{"formula": "Nb5Si3", "sg": "I4/mcm", "case": "(1 1 2)-oriented surface, terminated by 2 Nb over Nb", "xc": "r²SCAN", "work function Φ [eV]": 3.4}
{"formula": "AlMoO3", "sg": "P21/m", "case": "at 600 K", "xc": "r2SCAN+U", "phononic part of the thermal conductivity for heat flow along the crystallographic a axis [W/mK]": 12, "LTC along the b-axis [W/mK]": 20, "lattice thermal conductivity κl in the c direction [W/mK]": 7.6}
{"formula": "CrYSbO6", "sg": "P-31c", "xc": "r2SCAN+U", "free energy of adsorption ΔG_ads of OH [eV]": 1.02, "oxygen evolution overpotential η [V]": 0.88, "reaction free energy of the OH* → O* step [eV]": 1.11, "absolute deviation of the OH* → O* reaction free energy from 1.6 eV [eV]": 0.49}
{"formula": "B8O", "sg": "Cm", "case": "electrons in the conduction band", "xc": "r2SCAN with spin–orbit coupling", "Seebeck coefficient at 600 K and a carrier concentration of 1e+18 cm⁻³ [μV/K]": -683, "Seebeck coefficient at 600 K and a carrier concentration of 1e+19 cm⁻³ [μV/K]": -486, "Seebeck coefficient at 600 K and a carrier concentration of 1e+20 cm⁻³ [μV/K]": -291, "Seebeck coefficient at 600 K and a carrier concentration of 1e+21 cm⁻³ [μV/K]": -118}
{"formula": "BaAl2O7B2", "sg": "R32", "xc": "r²SCAN", "principal component of the electric field gradient at the barium site [×10²¹ V/m²]": -3.80, "quadrupole asymmetry parameter for barium": 0.00, "modulus of the barium nuclear quadrupole coupling e²Qq/h [MHz]": 21.7, "highest Ba NQR frequency [MHz]": 10.8, "principal component of the electric field gradient at the aluminum site [×10²¹ V/m²]": -2.86, "quadrupole asymmetry parameter for aluminum": 0.00}
{"formula": "TaSc2N3", "sg": "Pnma", "case": "(1 0 1)-oriented surface", "xc": "r²SCAN", "specific surface energy [J m-2]": 1.8}
{"formula": "Sr4GeTeI2", "sg": "P2/m", "xc": "r2SCAN-L", "remark": "doubtful", "hole eff. mass (directional harmonic avg.) [m_0]": 0.479}
{"formula": "wurtz-stannite FeCu2SiS4", "xc": "r²SCAN", "⟨q_Bader⟩(Cu) [e]": 0.55, "⟨q_Bader⟩(Fe) [e]": 1.06, "⟨q_Bader⟩(Si) [e]": 2.61, "⟨q_Bader⟩(S) [e]": -1.19}
{"formula": "TeO2", "sg": "C2", "xc": "LDA", "computed Eg^dir [eV]": 2.590, "measured": "TeO2 (alpha-TeO2 (paratellurite), P41212): smallest direct gap = 3.79 eV (powder, diffuse reflectance spectroscopy)"}
{"formula": "ordered Sr0.5Ca1.5Li", "sg": "P4mm", "xc": "OFR2", "N(E) within ~0.2 eV of EF [states/eV per atom]": 1.022}
{"formula": "Ca3GeSe4", "sg": "Pmm2", "xc": "r2SCAN+rVV10 and r2SCAN", "wavenumber of the most intense Raman band [cm-1]": 62, "area percentage of the strongest Raman peak": 60, "scattering efficiency of the strongest Raman-active phonon [×10⁻⁹ per cm per sr]": 69000, "spectrally integrated Raman efficiency (all bands) [×10⁻⁹ per cm per sr]": 110000, "⟨ε∞⟩": 7.78}
{"formula": "Pd4Au3Sb2", "sg": "C2/m", "xc": "r²SCAN", "heat of formation [eV/atom]": -0.2}
{"formula": "Ge3MoO8", "sg": "C2/m", "xc": "r²SCAN", "rigidity modulus [GPa]": 112, "Young's modulus E [GPa]": 292}
{"formula": "IrRu3Y2Ge4", "sg": "P-4m2", "xc": "r²SCAN", "real part of the dielectric function at 633 nm": 6.2, "imaginary part of the dielectric function at 633 nm": 14}
{"formula": "Ba2OPo", "sg": "P4/nmm", "xc": "r²SCAN", "electron effective mass m* [m_0]": 0.36}
{"formula": "ScPd9Zn2", "sg": "P4/mmm", "xc": "r²SCAN", "color coordinate L*": 82, "CIE 1976 a* coordinate": -6, "b* coordinate in CIELAB colour space": -4, "C* value in CIELAB color space": 7}